Computed values

Formula  Space group  Case  Theory  Remark  Result  measured
Fe3 Pb2  R-3m, no. 166  -  PBEsol+DMFT  -  largest local d moment surviving at long times in the paramagnet 1.804 Bohr magnetons; instantaneous d-shell moment (maximum over sites) 2.335 Bohr magnetons; quasi-particle mass in units of the bare band mass 4.657  -
Ca6 Ge2 Sn1  Immm, no. 71  -  r2SCAN  -  total spin magnetization with SOC 1.77 μB per formula unit  -
Cu5 Ge1  Cmmm, no. 65  -  r2SCAN  -  C44 83.1 GPa; C55 65.0 GPa; C66 77.0 GPa  -
B1 Hf2 Sn1  P6_3/mmc, no. 194  -  r2SCAN  -  DOS at the Fermi level (SOC included) 0.25 per eV per atom  -
EuIBr  Pnma  at 600 K  r2SCAN+rVV10  -  κph ∥ a 0.48 W/(m·K); LTC along the b-axis 0.46 W/(m·K); lattice thermal conductivity along [001] 0.45 W/(m·K)  -
Nb1 Pd1 Ti1 Zn1  P4mm, no. 99  -  r2SCAN  -  relative change in magnetic moment per unit volumetric strain, (dM/M)/(dV/V) 1.11  -
α-Ta2C  -  -  MS-PBEl  -  mean density of states in a window of roughly ±0.4 eV centred on EF 0.263 states/eV per atom  -
Zr0.9Al0.1O1.95/3C-SiC  -  -  dielectric-dependent PBE0  a learned potential made the glass; this method failed its lab check  calculated gate dielectric bandgap 5.645 eV  -
Cu2 F1 O2  C2/c, no. 15  -  r2SCAN  -  ρ × λ (worst axis) 383 ×10⁻¹⁶ Ω m²  -
amorphous Si-B-Ge-O (cation ratio Si:B:Ge = 51:32:17)  -  -  r2SCAN+rVV10  a learned potential made the glass; the cells have voids  longitudinal elastic wave speed 4.56 km s⁻¹; shear wave speed 2.68 km s⁻¹  -
Br4 Nb1 O1 Tl1  C2, no. 5  -  r2SCAN  -  powder d_eff 20.5 pm/V; maximum SHG coefficient d for parallel pump and harmonic polarizations 33.1 pm/V; nonlinear optical Miller delta δM 0.274 pm/V  -
Li1 N4 Re1 Sr2  P2_1/m, no. 11  -  r2SCAN  -  mean polar LO phonon energy 46 meV  -
G-phase Ti6Co7Al16  -  -  PBEsol  -  formation energy -0.52 eV per atom  -
Fe1 I1 Na1 O6  P312, no. 149  -  LDA+U  doubtful: it relaxed to a cell whose proportions differ from the given one's by over 8%  minimum optical phonon frequency ω_min at the Γ point (imaginary modes negative) -472.6 1/cm  -
Al5 Cu5 La2  Pmmm, no. 47  -  r2SCAN  -  reflectance at a wavelength of 450 nm 59 %; reflectance at a wavelength of 550 nm 59 %; reflectance at a wavelength of 633 nm 58 %; reflectance at a wavelength of 650 nm 58 %  -
Ga1 Ir1 Ni2  P4/mmm, no. 123  -  r2SCAN  -  net magnetic moment μ 0.26 μB/atom  -
Cr1 In2 S4  Imma, no. 74  -  r2SCAN  -  5s-projected local density of states at the Fermi level per eV per indium atom 0.024; 5p-projected local density of states at the Fermi level per eV per indium atom 0.011; 3d-projected local density of states at the Fermi level per eV per chromium atom 0.28; 3p-projected local density of states at the Fermi level per eV per sulfur atom 0.037  -
rhombohedral Bi2Se3  -  -  r2SCANh  -  formation energy -0.42 eV per atom  formation enthalpy -145.5 kJ/mol (298.15 K)
Ca4 P2 Te1  I-42d, no. 122  -  r2SCAN+rVV10  -  C11 98.7 GPa; C12 27.0 GPa; C13 19.1 GPa; C33 107 GPa; C44 25.1 GPa; C66 22.7 GPa  -
Ce1 Fe1 I6  P-31m, no. 162  -  r2SCAN+U+rVV10  -  electric field gradient (EFG) Vzz at iron nuclei -18.8 ×10²¹ V/m²; EFG asymmetry (Fe) 0.00; electric field gradient (EFG) Vzz at iodine nuclei 20.0 ×10²¹ V/m²; EFG asymmetry (I) 0.94; magnitude of e²qQ/h at the I site 333 MHz; highest pure quadrupole resonance frequency of iodine 88.9 MHz  -
NaCl-type InSe  -  (001) in-plane biaxial strain of +0.75%  PET-OMAD-S (machine-learned potential)  -  minimum optical phonon frequency ω_min at the Γ point (imaginary modes negative) 90.37 1/cm  -
N1 Nb1  Fm-3m, no. 225  neutral niobium vacancy, under niobium-rich conditions  r2SCAN  -  E_f -0.01 eV  -
P2_1/c Ba3P14 (010) on Pm-3m SrTiO3 (110)  -  -  r2SCAN+rVV10  -  interface separation energy 0.80 J/m^2; smallest cross-interface atomic separation 2.51 angstrom; dipole potential step across the interface 0.60 eV  -
Al1 As10 Ga1 In8  Cm, no. 8  uniaxial strain ε = +1% along [010]  r2SCAN  -  calculated band-gap energy 0.27 eV  -
Au4 Cu1 Mg5  P4/mmm, no. 123  -  r2SCAN  -  unscreened Drude plasma frequency ħω_p 8.29 eV; smallest eigenvalue of the unscreened plasma frequency tensor 8.17 eV; lowest plasmon energy 7.85 eV; plasmonic quality factor −ε1/ε2 at 633 nm 2.2; solar absorptance αs (opaque) 14 %; luminous transmittance of a 10 nm thick film 24 %  -
ideal beta-cristobalite GeO2  -  -  PET-OMAD-S (machine-learned potential)  -  V/N 20.9 Å³/atom  GeO2 (P42/mnm): volume 9.22 Å³/atom (diffraction)
FeAlTiO5  Cmc21  -  r2SCAN+U  -  me* along c 4.2 m_e; electron effective mass along b 6.5 m_e; electron effective mass me* along the a direction 13 m_e  -
Al2 Ba5 Cl1 In2 Ir1 O13  P6_3/mmc, no. 194  -  r2SCAN  -  formation energy -2.59 eV per atom  -
In1 Mg2 O6 Sb1  R3, no. 146  -  r2SCAN  -  a-axis lattice thermal conductivity at 300 K (r2SCAN, phonon BTE) 11.20 W/(m·K); r2SCAN lattice thermal conductivity κL in the b direction at 300 K from the phonon Boltzmann equation 11.20 W/(m·K); r2SCAN BTE lattice thermal conductivity along c at 300 K 12.32 W/(m·K); phonon mean free path at 50% cumulative lattice thermal conductivity at 300 K (BTE, r2SCAN) 79.1 nm; κL (avg., isotopically pure, 300 K, r2SCAN-BTE) 11.64 W/(m·K); proportion of heat-carrying phonon scattering due to four-phonon interactions in an r2SCAN BTE calculation at 300 K 3.0 %  -
As1 Ba2 N2  C2/m, no. 12  -  r2SCAN+rVV10  -  electric field gradient (EFG) Vzz at barium nuclei 4.52 ×10²¹ V/m²; EFG asymmetry (Ba) 0.47; magnitude of e²qQ/h at the Ba site 25.8 MHz; highest pure quadrupole resonance frequency of barium 13.4 MHz; electric field gradient (EFG) Vzz at arsenic nuclei 5.71 ×10²¹ V/m²; EFG asymmetry (As) 0.69  -
Mg3 Pd2 Sr2  C2/m, no. 12  -  r2SCAN  -  hyperbolic window width 0.00 eV; average interband ε₂ between 800 and 2500 nm 37  -
Ba3 Fe2 O9 Rh1  P6_3mc, no. 186  -  r2SCAN+U  -  effective hole mass parallel to the ab plane 5.2 m_e; effective hole mass along the crystallographic c axis 4.8 m_e  -